When Nd<sub>4</sub>Cu<sub>2</sub>O<sub>7</sub> (C2/m) (element: O, site: O3) is calculated with the Bethe-Salpeter equation for an X-ray absorption spectrum (on r2SCAN's bands) (remark: at one of O's 4 sites), the σ<sub>abs</sub> at the first O K-edge XAS peak (BSE) is 1.48 Mb. We ran r2SCAN+rVV10 shifted to the HSE06 gap on ZnC<sub>2</sub>O<sub>4</sub>·4H<sub>2</sub>O (P3<sub>1</sub>21) and found that its static index of refraction (electronic only) is 1.51, its ε<sub>inf</sub> is 2.29, its n(589 nm) is 1.53, its birefringence Δn at long wavelengths is 0.007, its 589 nm birefringence is 0.008 and its Abbe's number is 61. When Y2ScVO6 (R3) is calculated with r2SCAN+U, the calculated minimum vertical gap between the valence and conduction bands is 1.65 eV. When valence-band holes in HgCd<sub>2</sub>O<sub>3</sub> (R-3m) is calculated with r2SCAN with spin–orbit coupling (remark: The undoped crystal's own electrons and holes change the coefficient by 10 μV/K or more up to 10¹⁹ per cm³ at 600 K and up to 10²⁰ at 900 K, and the second set's often at heavier doping and lower temperature too. Those values, of which some even have their sign reversed, hang on the gap, and on giving electrons and holes the same relaxation time. r2SCAN usually makes a gap too narrow. HSE06 gives these bands a gap of 1.35 eV), the Seebeck coefficient α for a doping density of 1e+18/cm³ at 900 K is -116 μV K⁻¹, the Seebeck coefficient α for a doping density of 1e+19/cm³ at 900 K is 32 μV K⁻¹, the Seebeck coefficient α for a doping density of 1e+20/cm³ at 900 K is 399 μV K⁻¹ and the Seebeck coefficient α for a doping density of 1e+21/cm³ at 900 K is 231 μV K⁻¹. When N incorporated on the O sublattice (N<sub>O</sub>) in beta-YPS (growth environment most conducive to this defect, lattice site 2c (0, 0, 0.5)) is calculated with r2SCAN with HSE06 band edges, the formation energy at the VBM for charge state 0 is 2.18 eV and the formation energy at the VBM for charge state -1 is 5.00 eV. We ran r2SCAN+U on FrNiAlF<sub>6</sub> (Imma) and found that its abs(m<sub>spin</sub>) on Ni (SOC) is 1.75 Bohr magnetons. We ran r2SCAN meta-GGA on HoMnCu<sub>4</sub>P<sub>3</sub> (Pnma) and found that its E<sub>form</sub> is -0.60 eV/atom. We ran r2SCAN meta-GGA on the interface between crystalline MoZrN<sub>2</sub> and amorphous HfO<sub>2</sub>, with 7 interfacial O atoms per nm² (remark: a learned potential made the glass) and found that its vacuum work function of the separated metal slab is 5.394 eV. We ran r2SCAN meta-GGA on La<sub>4</sub>IrSn (C2/c) and found that its average Bader volume per La atom is 27.8 Å³, its average Bader volume per Ir atom is 37.3 Å³ and its average Bader volume per Sn atom is 43.6 Å³. We ran r2SCAN and r2SCAN+rVV10 on BaDyCuTe3 (Cmcm) and found that its wavenumber of the highest-lying longitudinal polar phonon is 173 1/cm. We ran r2SCAN+D3(BJ) on MgY<sub>2</sub>Se<sub>4</sub> (R-3m) and found that its lowest zone-center optical phonon frequency (negative if imaginary) is 19.58 1/cm. When the N–Sc complex (N<sub>O</sub>–Sc<sub>Zr</sub>) in baddeleyite (zirconium(IV) oxide) is calculated with HSE06 hybrid DFT (remark: shallow levels aren't counted), the lower limit of the stable charge-state range is -2 e. We ran r2SCAN meta-GGA on Lu<sub>4</sub>Ir<sub>7</sub>Ge<sub>6</sub> (Im-3m) and found that its mean atoms-in-molecules (AIM) charge on Lu is 1.77 e, its mean atoms-in-molecules (AIM) charge on Ir is -1.00 e and its mean atoms-in-molecules (AIM) charge on Ge is -0.01 e. When AuAlS<sub>2</sub> (R-3m) is calculated with r2SCAN meta-GGA, the ε(0) is 9.7. When NiCu5Au6 (Immm) is calculated with r2SCAN meta-GGA, the 450 nm reflectance is 54 %, the 550 nm reflectance is 65 %, the 633 nm reflectance is 70 % and the 650 nm reflectance is 72 %. When C<sub>2</sub>H<sub>10</sub>O<sub>3</sub>S (P2<sub>1</sub>/c) is calculated with r2SCAN+rVV10, the energy above hull (E<sub>hull</sub>) is 97 meV per atom, the atomisation energy per atom is 3.73 eV/atom and the calculated density is 1.35 g/cm³. When Rb<sub>2</sub>VAs<sub>2</sub> (Ibam) is calculated with PBEsol+DMFT, the maximum dynamically screened moment of a d shell in the paramagnetic state is 1.033 Bohr magnetons and the largest instantaneous d-electron local moment is 2.045 Bohr magnetons. Measurements on SrTiO3 (Pm-3m) find a shear modulus of 112.8 GPa (pulse-echo ultrasonics at ambient conditions), a Young's modulus of 285 GPa, a Poisson's ratio of 0.237 and a density of 5.13 g/cm³ (synthetic). Measurements on SrTiO3 (perovskite, cubic, Pm-3m) find a bulk modulus of 174.1 GPa (298 K, adiabatic, from single-crystal elastic constants, ultrasonic pulse). We ran r2SCAN meta-GGA on tetragonal SrTiO3 (I4/mcm) and found that its G-modulus is 113 GPa, its tensile modulus is 282 GPa, its Poisson's ratio is 0.25, its calculated density is 5.11 g/cm³, its K is 187 GPa and its elastic anisotropy (universal index) is 0.01. We ran r2SCAN+U on MgFeInO<sub>4</sub> (Imma) and found that its Mg a-axis RMS displacement at 298 K is 0.072 Å, its r.m.s. amplitude of vibration of magnesium parallel to the b axis at 298 K is 0.078 Å, its rms displacement of Mg along c at 298 K is 0.071 Å, its Fe a-axis RMS displacement at 298 K is 0.062 Å, its r.m.s. amplitude of vibration of iron parallel to the b axis at 298 K is 0.065 Å and its rms displacement of Fe along c at 298 K is 0.063 Å. Experiment gives LaNi12B6 (Cmc21) a = 9.598, b = 7.414, c = 11.075 Å (diffraction, on the paper's own axes). We ran r2SCANh on LaNi<sub>12</sub>B<sub>6</sub> (Cmc2<sub>1</sub>) and found that its lattice parameter a is 9.507 Å, its lattice parameter b is 7.329 Å and its length of lattice vector c is 10.973 Å. We ran r2SCAN with HSE06 band edges on N incorporated on the O sublattice (N<sub>O</sub>) in alpha-aluminum(III) oxide (R-3c) (remark: further charges may be stable) and found that its (0/-) CTL above the VBM is 3.16 eV and its (0/-) CTL below the CBM is 4.94 eV. When NaBa<sub>3</sub>SbO<sub>6</sub> (R-3c) is calculated with r2SCAN meta-GGA, the barium 5p occupation number per atom is 5.9, the Ba 5p-band center vs. VBM (occupied states) is -10.59 eV, the antimony 5s occupation number per atom is 0.7, the Sb 5s-band center vs. VBM (occupied states) is -6.78 eV, the antimony 5p occupation number per atom is 1.1 and the Sb 5p-band center vs. VBM (occupied states) is -3.49 eV. When Ra<sub>2</sub>AgF<sub>8</sub> (Immm) is calculated with r2SCAN shifted to the HSE06 gap, the threshold energy for direct absorption of 1 per micrometer is 3.20 eV, the calculated E<sub>onset</sub> − E<sub>g</sub> is 0.40 eV, the threshold energy for direct absorption of 10 per micrometer is 4.08 eV, the optical absorption coefficient for vertical transitions at a wavelength of 589 nm is 0.00 per μm and the η<sub>max</sub> of an ideal 0.5 μm thick solar cell (direct transitions only) is 3.7 %. When Ti<sub>4</sub>V<sub>3</sub> (R-3m) is calculated with DFT (PBEsol), the volume per atom is 14.9 Å³/atom.